BaIn2O4 (P21/c) / rev-vdW-DF2 / formation enthalpy -2.04 eV/atom
kesterite Ag2ZnGeS4, mobile electrons / HSE06+SOC / Seebeck coefficient S at T = 300 K and doping concentration 1e+18 cm⁻³ -290 μV K⁻¹ / Seebeck coefficient S at T = 300 K and doping concentration 1e+19 cm⁻³ -119 μV K⁻¹ / Seebeck coefficient S at T = 300 K and doping concentration 1e+20 cm⁻³ -31 μV K⁻¹
SrCuSF (P4/nmm), point defect V_Cu / r2SCAN with HSE06 band edges / E(-/0) - E_VBM 0.14 eV / E_CBM - E(-/0) 2.73 eV
ZrRhGa (P-62m) / r2SCAN meta-GGA / theoretical energy gap 0.00 eV
SmNiP (P63/mmc) / r2SCAN meta-GGA / mean Bader effective charge QB of Sm 1.63 e / mean Bader effective charge QB of Ni -0.41 e / mean Bader effective charge QB of P -1.21 e
BiSbBr6 (C2) / r2SCAN+rVV10 / V/N 34.4 Å³/atom
ordered ZrTa0.5Nb0.5O4F (P2), +2.25% biaxial strain in (001), no Poisson relaxation / HSE06 hybrid DFT / theoretical energy gap 4.85 eV
SnGeS2 (R3m), temperature: 900, bands: hse06, carriers: holes, doping: 19 / AMSET without the carriers' screening of phonons (r2SCAN's bands fitted to HSE06's, with spin-orbit coupling) / relative contribution of polar optical phonons to hole scattering in the pure crystal at 900 K 46 % / polar optical phonon scattering rate of holes in the pure crystal at 900 K 283.9 per ps / p-type conductivity at p = 10¹⁹ cm⁻³ and 900 K (AMSET) 6 S/cm / thermoelectric power from AMSET for 10¹⁹ holes/cm³ at 900 K 486 μV K⁻¹
Ta2W3Al2 (R-3m) / DFT (PBEsol) / lowest optical-branch frequency at the BZ center (negative for an imaginary mode) 98.70 cm^-1
TiZnSn (Amm2) / r2SCAN meta-GGA / R(450 nm) 48 % / R(550 nm) 52 % / R(633 nm) 50 % / R(650 nm) 51 %
SrCaY2Au4Zn4 (C2/m), +1.2% biaxial strain in the (001) plane / HISS (remark: doubtful: the average over energy may be far from the value at the Fermi level itself, and can even change the other way) / average DOS within approximately ±0.4 eV of the Fermi level 0.503 states/eV per atom
MnRuRhGa (F-43m) / r2SCAN meta-GGA / bulk modulus B 211 GPa
TaNi12In3 (P4/mmm) / r2SCAN meta-GGA / density of states at the Fermi energy 0.54 per eV per atom
TiMnSi (P-62m) / r2SCAN meta-GGA / wavelength of the reflectance dip 520 nm / R at the reflectance dip 44 %
NaLiTe (F-43m) / PET-MAD-S 1.6 (machine-learned potential) / V/N 27.6 Å³/atom [lab value: NaLiTe (Pnma): volume = 25.07 Å³/atom (diffraction)]
NiTeSe2 (R-3m) / r2SCAN+SOC / orbital moment μL of Ni for spins parallel to the c axis 0.042 μB / μ_orb of Ni (spins ∥ a) 0.046 μB
ordered Hg0.5Zn0.5As2 (C2) / r2SCAN+rVV10 / shear elastic modulus 21 GPa / Young's modulus E 54 GPa
La2PBr2 (P-3m1) / r2SCAN+rVV10 / plasma frequency 2.88 eV / rms electron group velocity at EF 5.56 ×10⁵ m/s / bulk resistivity × electron mean free path 33.2 ×10⁻¹⁶ Ω m² / plasma frequency along the direction where it is lowest 0.48 eV / largest principal plasma frequency 3.51 eV / ρλ product along the best axis 22.4 ×10⁻¹⁶ Ω m²
CaMnFeAs2 (I-4m2) / r2SCAN meta-GGA / Ca 3d contribution to N(EF) in states per eV per Ca atom 0.041 / Mn 3d contribution to N(EF) in states per eV per Mn atom 0.17 / Fe 3d contribution to N(EF) in states per eV per Fe atom 0.23 / As 4s contribution to N(EF) in states per eV per As atom 0.004 / As 4p contribution to N(EF) in states per eV per As atom 0.093
delta-MoN (P63mc), point defect Sc_Mo (site 1 of 2), 1/16 substitution / vdW-DF3-opt2 / average DOS within approximately ±0.4 eV of the Fermi level 0.441 states/eV per atom
LaCu2 (P6/mmm) / r2SCAN meta-GGA / Im ε_inter at ħω = 3 eV 9.4 / Im ε_inter at ħω = 5 eV 4.9
C6H2ClLi2N9 (P1) / r2SCAN+rVV10 / V/N 10.5 Å³/atom
TiCr2 (Fd-3m) / r2SCAN meta-GGA / V/N 13.2 Å³/atom [lab value: TiCr2 (P63/mmc): volume = 14.05 Å³/atom (diffraction)]
C16H24Mn3N22O10 (P-1) / r2SCAN+rVV10 / occupation n_3d per Mn atom 5.2 / occupied Mn 3d band centre relative to the VBM -2.00 eV / occupation n_2p per C atom 2.4 / occupied C 2p band centre relative to the VBM -6.74 eV / occupation n_2p per O atom 4.9 / occupied O 2p band centre relative to the VBM -5.33 eV
Mn7Ge4 (P63/mmc) / r2SCAN meta-GGA / formation enthalpy -0.13 eV/atom
Ge4SiC (P3m1) / r2SCAN meta-GGA / V/N 18.5 Å³/atom
ZrRhIrIn (I-4m2) / r2SCAN meta-GGA / unscreened Drude plasma frequency ħω_p 4.79 eV / minimum Drude plasma frequency over polarization directions 1.79 eV / lowest plasmon energy ħω_pl 13.62 eV / solar absorptance of an opaque sample 44 % / daylight transmittance of a 10 nm film 20 % / width of the hyperbolic frequency range 0.95 eV
Na3PuO4(OH)2 (Fdd2) / r2SCAN meta-GGA / density-of-states mass of conduction electrons 15 m_e / effective DOS Nc (T = 300 K) 1.5e+21 per cm³ / energy distance to the next-lowest conduction band with the same spin orientation 0.00 eV / exchange splitting between the conduction band minima of the two spin channels 0.09 eV / mh* 24 m_e / density-of-states mass md* for holes 19 m_e
NbGe2 (Fddd) / r2SCAN meta-GGA (remark: metallic, and in good metals electrons carry most of the heat) / electronic thermal conductivity κe at 300 K estimated using the Wiedemann-Franz law 17 W m⁻¹ K⁻¹ / bulk modulus divided by modulus of rigidity 1.50 / vl 5.88 km s⁻¹ / transverse speed of sound 3.49 km s⁻¹ / mean acoustic wave velocity 3.87 km s⁻¹ / Debye characteristic temperature 454 K / theoretical minimum κL 1.1 W m⁻¹ K⁻¹
BaYFe2O5 (P4/mmm) / r2SCAN meta-GGA (remark: not the ground state) / magnetic moment 0.98 μB/atom
C14H8Cl2N4 (P21/c) / r2SCAN+rVV10 / C–H nearest-neighbor distance 1.08 Å / first-neighbor distance r(N–N) 1.31 Å / C–N nearest-neighbor distance 1.34 Å / first-neighbor distance r(C–C) 1.38 Å / C–Cl nearest-neighbor distance 1.74 Å
CaMg2Sn2 (P4/nmm) / r2SCAN meta-GGA / mean Bader effective charge QB of Ca 1.42 e / mean Bader effective charge QB of Mg 1.47 e / mean Bader effective charge QB of Sn -2.18 e